formula & space group & theory & result & experiment \\
\hline
IrTi$_{4}$Al$_{5}$ & P4/mmm, tetragonal & r²SCAN & elastic constant C33 177.2 GPa; elastic constant C44 123.2 GPa; Poisson's ratio (Hill average) 0.243; longitudinal speed of sound in a polycrystal 6.680 km/s; transverse speed of sound in a polycrystal 3.893 km/s; elastic Debye temperature 513.8 K & - \\
BaZnF4 & Cmc21 & r²SCAN0 & elastic constant C33 89.7 GPa; elastic constant C44 22.0 GPa; elastic constant C66 30.9 GPa & - \\
defect chalcopyrite CdGa$_{2}$S$_{4}$ & - & GGA-PBEsol & elastic constant C33 58.53 GPa; elastic constant C44 34.16 GPa; Poisson's ratio (Hill average) 0.266; longitudinal speed of sound in a polycrystal 4.195 km/s; transverse speed of sound in a polycrystal 2.367 km/s; elastic Debye temperature 279.2 K & CdGa2S4 (phase not stated): Debye temperature 373 K (80 K, calorimetric, effective value from heat capacity at the stated temperature) \\
C15 NbCr2 & Fd-3m & DFT-LDA & elastic constant C33 330 GPa; elastic constant C44 63.6 GPa; elastic constant C66 63.6 GPa & - \\
A15 V$_{3}$Si & Pm-3n, cubic & r²SCAN+D3 & elastic constant C33 351 GPa; elastic constant C44 84.3 GPa; elastic constant C66 84.3 GPa & C44 77.1 GPa (single crystal, 77 K, ultrasonic) \\
hcp Co & - & rev-vdW-DF2 & elastic constant C33 434 GPa; elastic constant C44 103 GPa; elastic constant C66 104 GPa & C33 358.1 GPa (hcp, single crystal, 298 K, adiabatic), C44 75.5 GPa (single crystal, 300 K), C66 71 GPa (hexagonal, single crystal) \\
ordered Hf$_{0.8}$Zr$_{0.2}$S$_{1.8}$Te$_{0.2}$ & P3m1, trigonal & rVV10 & elastic constant C33 43.08 GPa; elastic constant C44 9.81 GPa; Poisson's ratio (Hill average) 0.241 & - \\
V3Se2 & I4/mmm & r²SCAN+D3(BJ) & elastic constant C33 78.87 GPa; elastic constant C44 16.59 GPa; Poisson's ratio (Hill average) 0.254 & - \\
NbSi$_{4}$C$_{5}$ & I-4, tetragonal & GFN1-xTB (tight binding) & elastic constant C33 258.2 GPa; elastic constant C44 112.7 GPa; Poisson's ratio (Hill average) 0.298; longitudinal speed of sound in a polycrystal 8.890 km/s; transverse speed of sound in a polycrystal 4.771 km/s; elastic Debye temperature 697.2 K & - \\
BaRu$_{2}$GeAs & I4mm, tetragonal & HSE & elastic constant C33 77.45 GPa; elastic constant C44 50.12 GPa; Poisson's ratio (Hill average) 0.193; longitudinal speed of sound in a polycrystal 4.403 km/s; transverse speed of sound in a polycrystal 2.715 km/s; elastic Debye temperature 324.3 K & - \\
hexagonal La$_{2}$O$_{3}$ & - & r²SCAN+D4 & elastic constant C33 135 GPa; elastic constant C44 65.9 GPa; elastic constant C66 43.3 GPa & - \\
CsCl-type TlBr & Pm-3m & vdW-DF3-opt2 & elastic constant C33 42.6 GPa; elastic constant C44 10.4 GPa; elastic constant C66 10.4 GPa & C44 7.48 GPa (single crystal, 300 K) \\
MgIr2Sn2 & P-3m1 & GGA-PBEsol & elastic constant C33 295.5 GPa; elastic constant C44 54.34 GPa; Drude plasma energy (mean over directions) 5.071 eV; Drude plasma energy (in the basal plane) 5.438 eV; Drude plasma energy (along c) 4.241 eV; resistivity times mean free path, ρλ (mean over directions) 13.12 10⁻¹⁶ Ω m² & - \\
MgYRh$_{2}$Ga$_{2}$ & P-3m1, trigonal & r²SCAN & elastic constant C33 140.4 GPa; elastic constant C44 57.73 GPa; Poisson's ratio (Hill average) 0.282; longitudinal speed of sound in a polycrystal 5.029 km/s; transverse speed of sound in a polycrystal 2.773 km/s; elastic Debye temperature 353.9 K & - \\
Hf$_{3}$Au$_{2}$ & I4/mmm, tetragonal & GGA-PBEsol & elastic constant C33 175.9 GPa; elastic constant C44 90.05 GPa; Poisson's ratio (Hill average) 0.314; longitudinal speed of sound in a polycrystal 3.688 km/s; transverse speed of sound in a polycrystal 1.922 km/s; elastic Debye temperature 238.2 K & - \\
MoRu$_{3}$Al$_{2}$ & P4/mmm, tetragonal & GGA-PBEsol & elastic constant C33 356.2 GPa; elastic constant C44 136.6 GPa; Poisson's ratio (Hill average) 0.300; longitudinal speed of sound in a polycrystal 6.529 km/s; transverse speed of sound in a polycrystal 3.492 km/s; elastic Debye temperature 486.5 K & - \\